formula, space group, system, theory, remark, result, observed
orthorhombic IrSe3Tl, No. 63, -, r2SCAN+rVV10, -, gravimetric O2 uptake in the first step 3.8 %, -
AsGa, -, +1.2% uniaxial strain along [110], GGA-PBEsol, -, volume per atom 22.9 Å3/atom, unstrained AsGa (F-43m): volume = 22.59 Å³/atom (diffraction)
half-Heusler NiSbTi, -, -, r²SCAN, -, ΔEf -0.55 eV per atom, -
tetragonal BInN2, No. 115, +0.5% biaxial strain in the (110) plane, PBEsol on HSE06 bands+SOC, -, "direction-averaged μe at 300 K 705.1 cm² V⁻¹ s⁻¹; average electron mobility μe parallel to the strain plane at 300 K 699.3 cm² V⁻¹ s⁻¹; electron mobility perpendicular to the strained plane at 300 K 716.8 cm² V⁻¹ s⁻¹; hole mobility at 300 K averaged over x, y and z 97.07 cm² V⁻¹ s⁻¹; μp (∥ strained plane, avg., 300 K) 88.21 cm² V⁻¹ s⁻¹; component of the hole mobility tensor normal to the strained plane at 300 K 114.8 cm² V⁻¹ s⁻¹", -
tetragonal CrNdOS, No. 129, -, r²SCAN, 4f moments left out, max. atomic moment 3.43 μ_B; magnetic polarization J 0.00 T; FM stabilisation energy against the most favourable competing order -788 meV per magnetic atom, -
PtIn2, Fm-3m, -, r²SCAN, -, theoretical density 10.74 g/cc; ΔE vs. competing phases -50 meV/atom; crystal binding energy relative to isolated atoms 4.10 eV per atom; DOS at EF 0.37 per eV per atom, "density = 10.94 g/cm³ (damiaoite, given as specific gravity)"
cubic Cs2F6PbZn, No. 225, -, HSE, -, computed lowest direct bandgap 6.49 eV; theoretical density 5.83 g/cc; ΔE vs. competing phases 6 meV/atom, -
tetragonal K2Kr3Rb4Te3, No. 139, -, HSE, -, computed lowest direct bandgap 3.03 eV, -